DFT results

PdRuF6 (space group P-3)
functional: SevenNet-0 (machine-learned potential)
isotropic shear modulus μ (Hill approximation): 15.54 GPa
modulus of elasticity (Hill average): 37.53 GPa
maximum zone-centre phonon frequency ω_max of the modelled cell: 493.4 cm-1
ΔE vs. R-3 order: 72.86 meV/atom
Poisson's ratio (Voigt–Reuss–Hill average): 0.208
polycrystalline longitudinal sound velocity: 2.967 km s⁻¹

BaZrO3/LaLuO3 heterojunction, coherently strained to (001)-oriented LaInO3
functional: a dielectric-dependent hybrid + SOC
valence-band edge of BaZrO3 above that of LaLuO3: -0.805 eV
computed bandgap of BaZrO3: 5.265 eV
computed bandgap of LaLuO3: 6.608 eV

tetragonal ordered In2Se1.5S1.5 (space group I41md)
functional: HSE06
computed band-gap energy: 1.62 eV

triclinic C16H18NPS2 (space group P-1)
functional: r2SCAN+rVV10
atomic volume: 10.2 A^3/atom

triclinic C7H10O5 (space group P1)
functional: r2SCAN+rVV10
vibrational free energy at 50 K: 220 meV/atom
vibrational free energy at 100 K: 219 meV/atom
vibrational free energy at 200 K: 214 meV/atom
vibrational free energy at 298 K: 206 meV/atom
vibrational free energy at 600 K: 164 meV/atom
vibrational free energy at 1000 K: 75 meV/atom

ZrV3C4 (space group Pmm2), on the lattice of TiV3C4
functional: PBEsol
lowest zone-centre optic mode frequency (negative when imaginary): 92.96 cm-1

Cs(O2)4 (space group Immm)
functional: r2SCAN+rVV10
distance between nearest oxygen atoms: 1.22 Å
closest Cs–O contact distance: 3.29 Å

rhombohedral SrLa2Pd9 (space group R-3m), at 12 GPa
functional: BEEF-vdW
average DOS within approximately ±0.4 eV of the Fermi level: 0.506 states/eV per atom

monoclinic K2PbS2 (space group P21/c)
functional: r2SCAN+rVV10 shifted to the HSE06 gap
refractive index n along [010] at λ = 589 nm: 2.38
principal index of refraction at λ = 589 nm with vibration direction 27° from c: 2.38
index of refraction at 589 nm along a principal axis tilted 41° from a: 2.51

tetragonal Ti2Ni2Ag (space group P4/mbm)
functional: r2SCAN
bulk modulus K: 155 GPa

tetragonal ZrInSn2 (space group P4/mmm)
functional: r2SCAN
E_f: -0.23 eV atom⁻¹

orthorhombic SrYCuSe2S (space group Cmcm), conduction electrons
functional: r2SCAN + SOC
highest power factor normalised by the relaxation time at 300 K: 3.6 ×10¹⁰ W/(m K² s)
highest power factor normalised by the relaxation time at 600 K: 10 ×10¹⁰ W/(m K² s)
highest power factor normalised by the relaxation time at 900 K: 18 ×10¹⁰ W/(m K² s)

rhombohedral CsTl(SO4)2 (space group R-3)
functional: r2SCAN
electric field gradient V_zz at Cs: 5.92 ×10²¹ V/m²
η of the EFG at Cs: 0.00
Cs quadrupolar coupling constant C_Q (absolute value): 0.491 MHz
highest Cs NQR frequency: 0.105 MHz
electric field gradient V_zz at Tl: -3.04 ×10²¹ V/m²
η of the EFG at Tl: 0.00

monoclinic La4Zn4SiGe3 (space group C2)
functional: HSE06
computed band-gap energy: 0.00 eV

monoclinic Y6AlS3 (space group P21/m)
functional: r2SCAN+rVV10
electric field gradient V_zz at Al: 1.56 ×10²¹ V/m²
η of the EFG at Al: 0.93
Al quadrupolar coupling constant C_Q (absolute value): 5.53 MHz
highest Al NQR frequency: 1.48 MHz

Cu6ScO8Cl (space group Fm-3m)
functional: HSE06
computed single-spin-channel band gap: 2.55 eV

tetragonal ScHfIn2 (space group P4/mmm)
functional: r2SCAN
magnetization M: 0.00 Bohr magnetons per atom

tetragonal Ti3Ru4Zn (space group P4/mmm)
functional: r2SCAN
reflectivity at 450 nm: 60 %
reflectivity at 550 nm: 57 %
reflectivity at 633 nm: 54 %
reflectivity at 650 nm: 54 %

tetragonal La2RhAgC (space group P4/mmm)
functional: r2SCAN
electric field gradient V_zz at Ag: -3.32 ×10²¹ V/m²
η of the EFG at Ag: 0.00
electric field gradient V_zz at C: -3.02 ×10²¹ V/m²
η of the EFG at C: 0.00

Zr3TaPd12 (space group P4/mmm)
functional: r2SCAN
electron occupation of the 4d subshell per zirconium atom: 2.8
mean energy of the filled zirconium 4d states measured from the Fermi level: -4.12 eV
electron occupation of the 5d subshell per tantalum atom: 3.7
mean energy of the filled tantalum 5d states measured from the Fermi level: -3.80 eV
electron occupation of the 4d subshell per palladium atom: 9.2
mean energy of the filled palladium 4d states measured from the Fermi level: -4.28 eV

monoclinic MnPd6In3 (space group P21/m)
functional: r2SCAN
electron occupation of the 5p subshell per indium atom: 2.1
mean energy of the filled indium 5p states measured from the Fermi level: -3.80 eV

rhombohedral Sc4Cu2AuZn (space group R-3m)
functional: r2SCAN
real part of the dielectric function at 633 nm: -1.9
ε″(633 nm): 8.6

Ca3SiO (space group Imma), -3% biaxial strain in the (010) plane
functional: HSE06
computed direct band gap: 0.292 eV
measured: unstrained Ca3SiO (Imma): band gap = 0.87 eV (powder, diffuse reflectance)

SrTbCuTe3 (space group Cmcm)
functional: r2SCAN+rVV10 shifted to the HSE06 gap
refractive index for 589 nm light polarised parallel to the a-axis: 3.28
refractive index n along [010] at λ = 589 nm: 3.33
refractive index along the c axis at 589 nm: 3.34